First-principles data

P42/mnm SnO2(100) on Pnma SrZrO3(001) was studied in r2SCAN+rVV10 with HSE06 band edges, where its valence offset (film less substrate) equals 0.340 eV and its conduction offset (film less substrate) equals -2.11 eV.
Y<sub>2</sub>Si<sub>3</sub>O<sub>3</sub>N<sub>4</sub> melilite was studied in an estimate of Ce³⁺'s light (PBEsol ΔSCF and a learned potential's force constants, scaled to measurement), where its estimated energy of Ce³⁺'s 5d-4f emission equals 2.64 eV.
Within HSE06 + SOC, the Ge–Al<sub>0.8125</sub>Ga<sub>0.1875</sub>As<sub>0.875</sub>P<sub>0.125</sub> heterointerface grown on Ge(110) (remark: this method failed a lab check: barrier for electrons) is found to have an electron barrier from the first layer into the second of 0.086 eV.
Within r2SCAN+rVV10, C<sub>8</sub>H<sub>11</sub>N<sub>5</sub>O<sub>4</sub> in P-1 is found to have a volume of 8.8 Å³/atom.
MnCoGa in I4mm was studied in HSEsol, where its net magnetic moment equals 1.72 μB/atom.
Within optB88-vdW, Hf<sub>3</sub>Ni<sub>3</sub>Sb<sub>4</sub> in I-43d is found to have a volume of 18.8 Å³/atom.
Within DFT (r2SCAN), BaAu2Ga5 in C2/m (remark: metallic, and in good metals electrons carry most of the heat) is found to have a bulk over shear modulus of 2.55, a longitudinal sound speed of 3.42 km/s, a transverse sound speed of 1.74 km/s, a mean sound speed of 1.95 km/s, a Debye temperature of 211 K and a minimum lattice thermal conductivity of 0.51 W/(m K).
CaLaGa<sub>3</sub>O<sub>7</sub> in Cmm2 was studied in DFT (r2SCAN), where its refractive indices for light polarised (along a) equals 1.829, its refractive indices for light polarised (along b) equals 1.877 and its refractive indices for light polarised (along c) equals 1.869.
Within r2SCAN+U, CeTaV<sub>2</sub>O<sub>6</sub> in R3 is found to have a formation energy of -2.95 eV/atom.
La<sub>3</sub>YSe<sub>4</sub> in Cmmm was studied in r2SCAN+rVV10, where its interband ε2 (0.5 eV) equals 13, its interband ε2 (0.75 eV) equals 5.0, its interband ε2 (1 eV) equals 2.7, its interband ε2 (1.25 eV) equals 2.2, its interband ε2 (1.5 eV) equals 2.3 and its interband ε2 (2 eV) equals 2.5.
Within DFT (r2SCAN), a (10-12) slab of SrHf<sub>2</sub>N<sub>3</sub> in P-3m1 is found to have a work function of 1.84 eV.
Within MACE-MPA-0 (machine-learned potential), Bi<sub>2</sub>TaNbO<sub>8</sub> in P-1 (2:2 superlattice) is found to have a formation energy of -2.32 eV/atom.